DFT results

PBEsol gives CdI2-type PdTe2 (-4.5% uniaxial strain along [11-20]) a volume of 23.7 Å³/atom. As measured, unstrained PdTe2 (P-3m1) has a volume of 23.90 Å³/atom (113 K, diffraction).